DFT results

1. GaFeV, (110)-oriented slab, with a thickness of about 10 Å: PBEsol+DMFT γel 9.438 mJ/(mol K²)
2. rutile RuO2: PBEsol+DMFT γel 14.028 mJ/(mol K²); vs measured: Sommerfeld coefficient = 5.13 mJ/(mol K²) (from 1.1 to 10 K, from the heat capacity, on a single crystal)
3. SnTiZr (001) (space group P4/nmm, tetragonal), 7.7 Å thick film: PBEsol+DMFT γel 5.250 mJ/(mol K²)
4. Sn2Fe3 (space group R-3m, rhombohedral), (0001)-plane biaxial strain: +1.5%: PBEsol+DMFT γel 124.25 mJ/(mol K²)
5. fcc Pd: PBEsol+DMFT γel 6.681 mJ/(mol K²); vs measured: Sommerfeld coefficient = 9.42 mJ/(mol K²) (low-temperature calorimetry)
6. FeTi3Te6 (space group R-3, rhombohedral): PBEsol+DMFT γel 38.50 mJ/(mol K²)
7. Fe7Ti2 (space group Fmmm, orthorhombic): PBEsol+DMFT γel 120.96 mJ/(mol K²)
8. SnTi2Mg (space group P4/mmm, tetragonal), with the lattice vectors of MgSc2Sn: PBEsol+DMFT γel 28.440 mJ/(mol K²)
9. PdPtGeSi (space group Pmc21): PBEsol+DMFT γel 2.336 mJ/(mol K²)
10. Fe5Ta4Ti (space group P4/mmm, tetragonal), (001)-plane biaxial strain: -1.2%: PBEsol+DMFT γel 72.83 mJ/(mol K²)
11. GePdNi2Si2 (space group P4mm, tetragonal): PBEsol+DMFT γel 6.636 mJ/(mol K²)
12. Cr3WP6Sb2 (space group Cm, monoclinic): PBEsol+DMFT γel 11.80 mJ/(mol K²)